Task: estimate the PBEsol+DMFT result for a Pd dopant on a Ga site (PdGa) in cubic GaP (substitution level 1/27).
Answer: largest lasting moment of a d shell in the paramagnet 0.066 μB and largest instantaneous moment of a d shell 0.733 μB

Q: What does DFT-PBEsol give for Zn2Sc3InO8 (R-3m) (on the lattice of Zn2Al3InO8)?
A: The lowest optical phonon at the zone centre (negative if imaginary) is -60.36 cm⁻¹, the mean electronic relative permittivity is 4.550, the long-wavelength refractive index (mean over directions) is 2.133 and the birefringence (extraordinary less ordinary index) is 0.031.

Q: What does PBEsol+DMFT give for hexagonal ZrNbMoN₃ (P6₃22, No. 182)?
A: The theoretical band gap is 0.00 eV.

Q: What does DFT-r2SCAN give for orthorhombic Ti₃Zn₂Al₂ (Immm, No. 71)?
A: The mean Bader charge (Ti) is 0.95 e, the mean Bader charge (Zn) is -1.21 e and the mean Bader charge (Al) is -0.22 e.

Q: What does DFT-r2SCAN give for cubic CsAlO₂ (Fd-3m, No. 227) (spin polarisation off)?
A: The volume is 16.8 Å³ per atom.
Measurements on CsAlO2 (Fd-3m) find a volume of 16.60 Å³/atom (diffraction).

Q: What does vdW-DF3-opt2 give for rhombohedral DyHO (R-3m, No. 166) (remark: 4f moments left out)?
A: The net magnetic moment is 0.00 μB per atom.

Task: estimate the PBEsol+D3(BJ) result for rhombohedral GeC (R3m, No. 160) (remark: doubtful: it includes the strain energy of another functional's geometry).
Answer: formation energy 0.33 eV per atom

Task: estimate the DFT-r2SCAN result for GaAlTeO6 (P42nm).
Answer: rms displacement along one axis at 298 K (Ga) 0.057 Å, rms displacement along one axis at 298 K (Al) 0.057 Å, rms displacement along one axis at 298 K (Te) 0.045 Å and rms displacement along one axis at 298 K (O) 0.065 Å

Q: What does r2SCAN with HSE06 band edges give for an O self-interstitial (Oᵢ) in 9R perovskite BaSiO₃ (Δμ at the growth limit of lowest defect ΔHf) (remark: further charges may be stable)?
A: The formation energy with Fermi level at valence band top (charge 0) is 1.84 eV and the formation energy with Fermi level at valence band top (charge -2) is 6.81 eV.

Q: What does DFT-r2SCAN give for cubic Sr₂RhTiO₆ (Fm-3m, No. 225)?
A: The states at the Fermi level per eV per atom of its element (Sr 4d) is 0.037, the states at the Fermi level per eV per atom of its element (Rh 4d) is 1.42, the states at the Fermi level per eV per atom of its element (Ti 3d) is 0.028 and the states at the Fermi level per eV per atom of its element (O 2p) is 0.21.

Task: estimate the r2SCAN and HSE06 result for half-Heusler GdNiBi.
Answer: static dielectric constant 20.9

Task: estimate the DFT-HSE06 result for a missing Sr atom (VSr) in tetragonal SrGe₂P₂ (P4₂mc, No. 105) (2a site at (0, 0, 0)).
Answer: transition level above valence band (0/-1) 0.01 eV, transition level below conduction band (0/-1) 1.11 eV, transition level above valence band (-1/-2) 0.05 eV and transition level below conduction band (-1/-2) 1.07 eV

Task: estimate the BEEF-vdW result for tetragonal Zr₄PtCu (I422, No. 97) (under biaxial strain of +2% in the (100) plane).
Answer: density of states within about 0.2 eV of the Fermi level 1.132 states/eV per atom, energy relative to the unstrained cell 5.737 meV/atom and mean in-plane stress, positive in tension 2.273 GPa

Task: estimate the the RPA on the bulk modulus (on r2SCAN's orbitals) result for cubic GeTe.
Answer: bulk modulus by the RPA 55.6 GPa
Experimentally, GeTe (R3m) has a bulk modulus of 36.7 GPa (resonant ultrasound spectroscopy at room temperature).

Q: What does DFT-HSE06 give for the (10-14) surface of rhombohedral NiPtF₆ (R-3, No. 148) (terminated by a half-occupied layer of F, with a half-occupied layer of F and NiPtF₂ beneath, from the bulk band edges)?
A: The surface ionization energy is 10.37 eV.

Task: estimate the r2SCAN+rVV10 result for a-Se-Ge-Te (24 at.% Ge and 22 at.% Te, balance Se) (remark: a learned potential made the glass; this method failed its lab check; its conductivities tend to be low).
Answer: Allen-Feldman thermal conductivity at 300 K 0.132 W/(m K) and thermal diffusivity at 300 K 0.109 mm²/s

Task: estimate the DFT-r2SCAN result for orthorhombic SrCaCu₂O₄ (Amm2, No. 38).
Answer: shear modulus 41.5 GPa, Young's modulus 110 GPa, Poisson ratio 0.33, density 4.94 g/cm³, hydrostatic bulk modulus 95.5 GPa and universal anisotropy index 6.0

Q: What does HSE06 + spin-orbit coupling give for holes in RbZnBe3F9 (P-6c2) (remark: The holes are so heavy that they may hop rather than move in bands, which the calculation assumes)?
A: The Seebeck coefficient at 900 K (doping 1e+18 per cm³) is 853 μV/K, the Seebeck coefficient at 900 K (doping 1e+19 per cm³) is 654 μV/K, the Seebeck coefficient at 900 K (doping 1e+20 per cm³) is 456 μV/K and the Seebeck coefficient at 900 K (doping 1e+21 per cm³) is 255 μV/K.

Task: estimate the DFT-r2SCAN result for monoclinic Y₅Al₄ (C2/m, No. 12).
Answer: formation energy -0.41 eV per atom

Q: What does DFT-PBEsol give for MgCd3S4 (R3m) (-4.5% biaxial strain in the (10-10) plane)?
A: The volume is 23.1 Å³ per atom.

Task: estimate the DFT-r2SCAN result for orthorhombic ScAlN₂ (Pmc2₁, No. 26).
Answer: formation energy -1.71 eV per atom

Task: estimate the DFT-r2SCAN result for tetragonal NbIr₅Ga₄ (P4/mmm, No. 123).
Answer: volume 14.2 Å³ per atom

Q: What does DFT-r2SCAN give for AuIn4 (Ccce)?
A: The nearest neighbours (Au–In) is 2.85 Å.

Task: estimate the DFT-r2SCAN result for LaIr2Sb2 (P4/nmm).
Answer: electrons per atom (filled shells, La 5d) 2.2, band centre from the Fermi level (filled shells, La 5d) -2.64 eV, electrons per atom (filled shells, La 4f) 0.2, band centre from the Fermi level (filled shells, La 4f) -1.86 eV, electrons per atom (filled shells, Ir 5d) 8.2 and band centre from the Fermi level (filled shells, Ir 5d) -2.98 eV

Q: What does DFT-r2SCAN give for tetragonal FeRu₄Ga₃ (I4/mmm, No. 139)?
A: The shear modulus is 113 GPa, the Young's modulus is 291 GPa, the Poisson ratio is 0.29, the density is 10.4 g/cm³, the hydrostatic bulk modulus is 231 GPa and the universal anisotropy index is 0.33.

Q: What does DFT-r2SCAN give for tetragonal In₂GeO₂ (P-42₁m, No. 113)?
A: The formation energy is -1.23 eV per atom.

Task: estimate the r2SCAN+rVV10 result for Ta(110) on top of La₂O₃(0001) (A-type sesquioxide structure).
Answer: spacing 1.50 Å

Q: What does PET-OMAD-S (machine-learned potential) give for CsAgBr2 (P4/nmm)?
A: The volume is 34.0 Å³ per atom.
Experimentally, CsAgBr2 (Cmcm) has a volume of 33.86 Å³/atom (diffraction).

Q: What does DFT-r2SCAN give for cubic RhPdZnIn (F-43m, No. 216)?
A: The absorption of a small sphere in water (400 to 700 nm) is 24 μm²/μm³ and the absorption of a small sphere in water (700 to 1350 nm) is 7.9 μm²/μm³.

Task: estimate the r2SCAN+rVV10 with HSE06 band edges result for Cmcm InVO₄(010) grown on R-3m NaLuS₂(0001).
Answer: valence offset (film less substrate) -3.90 eV and conduction offset (film less substrate) -2.50 eV

Q: What does PET-OMAD-S (machine-learned potential) give for trigonal ZrTi₄VN₆ (P3m1, No. 156)?
A: The bulk modulus is 270 GPa.

Task: estimate the r2SCAN+rVV10 with HSE06 band edges result for R-3m NaN₃(01-12) grown on Ibam Ba₂ZnSb₂(110).
Answer: valence offset (film less substrate) -3.82 eV and conduction offset (film less substrate) 0.800 eV